DFT results

r2SCAN, harmonic, at constant volume run on Sc3IrO6 [R-3, #148] finished: harmonic phonon specific heat Cph at 298 K using the r2SCAN functional = 188 J/(mol K)
r2SCAN, harmonic, at constant volume run on NaGaTe2 [I4/mcm] finished: harmonic phonon specific heat Cph at 298 K using the r2SCAN functional = 96.8 J/(mol K)
r2SCAN, harmonic, at constant volume run on TiV2N [P4/nmm, #129] finished: harmonic phonon specific heat Cph at 298 K using the r2SCAN functional = 81.2 J/(mol K)
r2SCAN, harmonic, at constant volume run on Y2ZrN3 [I4/mmm, #139] finished: harmonic phonon specific heat Cph at 298 K using the r2SCAN functional = 121.8 J/(mol K)
r2SCAN, harmonic, at constant volume run on La2Rh [Pnnm] finished: harmonic phonon specific heat Cph at 298 K using the r2SCAN functional = 73.8 J/(mol K)
r2SCAN, harmonic, at constant volume run on Co3Ni8 [C2/m] finished: harmonic phonon specific heat Cph at 298 K using the r2SCAN functional = 251 J/(mol K)
r2SCAN+rVV10, harmonic, at constant volume run on P4S3 [Pnma] finished: harmonic phonon specific heat Cph at 298 K using the r2SCAN functional = 146.3 J/(mol K); vs observed: P4S3 (A): heat capacity = 38.867 cal/(mol K) (298 K)
r2SCAN, harmonic, at constant volume run on ScW2Re2C4 [P-3m1] finished: harmonic phonon specific heat Cph at 298 K using the r2SCAN functional = 162.0 J/(mol K)
r2SCAN, harmonic, at constant volume run on LiSbF6 [R-3] finished: harmonic phonon specific heat Cph at 298 K using the r2SCAN functional = 160.0 J/(mol K)
r2SCAN, harmonic, at constant volume run on Mn2HgCd [P4/mmm, #123] finished: harmonic phonon specific heat Cph at 298 K using the r2SCAN functional = 96.8 J/(mol K)
r2SCAN+rVV10, harmonic, at constant volume run on GaSiS3 [P-31m, #162] finished: harmonic phonon specific heat Cph at 298 K using the r2SCAN functional = 107.0 J/(mol K)
r2SCAN, harmonic, at constant volume run on Ti7Co16Ge8Bi [Fm-3m, #225] finished: harmonic phonon specific heat Cph at 298 K using the r2SCAN functional = 736 J/(mol K)
r2SCAN, harmonic, at constant volume run on D019 Co3Pt [P6_3/mmc, #194] finished: harmonic phonon specific heat Cph at 298 K using the r2SCAN functional = 92.4 J/(mol K)
r2SCAN, harmonic, at constant volume run on In3Al5O12 [Ia-3d, #230] finished: harmonic phonon specific heat Cph at 298 K using the r2SCAN functional = 350 J/(mol K)
r2SCAN, harmonic, at constant volume run on KHg2F5 [P2_1/c, #14], element: F finished: harmonic phonon specific heat Cph at 298 K using the r2SCAN functional = 184.8 J/(mol K)
r2SCAN, harmonic, at constant volume run on Ti3MoGa2 [Cmmm, #65] finished: harmonic phonon specific heat Cph at 298 K using the r2SCAN functional = 136.8 J/(mol K)
r2SCAN, harmonic, at constant volume run on Hf3Si2 [P4/mbm, #127] finished: harmonic phonon specific heat Cph at 298 K using the r2SCAN functional = 113.0 J/(mol K)
r2SCAN+rVV10, harmonic, at constant volume run on RbLi2BO3 [Pnma, #62] finished: harmonic phonon specific heat Cph at 298 K using the r2SCAN functional = 118.3 J/(mol K)
r2SCAN, harmonic, at constant volume run on LiCaN [Pnma, #62] finished: harmonic phonon specific heat Cph at 298 K using the r2SCAN functional = 59.1 J/(mol K)
r2SCAN, harmonic, at constant volume run on perovskite BaZrS3 [Pnma], element: Ba finished: harmonic phonon specific heat Cph at 298 K using the r2SCAN functional = 115.5 J/(mol K); vs observed: heat capacity = 125.6 J/(mol K) (powder, 298.15 K, low-temperature calorimetry)
r2SCAN, harmonic, at constant volume run on Sr3TaAs3O [Pnma, #62] finished: harmonic phonon specific heat Cph at 298 K using the r2SCAN functional = 184.8 J/(mol K)
r2SCAN, harmonic, at constant volume run on Zr3SiO8 [I-42m, #121] finished: harmonic phonon specific heat Cph at 298 K using the r2SCAN functional = 211 J/(mol K)
r2SCAN, harmonic, at constant volume run on HfGe2O6 [C2/c, #15] finished: harmonic phonon specific heat Cph at 298 K using the r2SCAN functional = 162.0 J/(mol K)
r2SCAN, harmonic, at constant volume run on Ca6TiO8 [Fm-3m, #225] finished: harmonic phonon specific heat Cph at 298 K using the r2SCAN functional = 303 J/(mol K)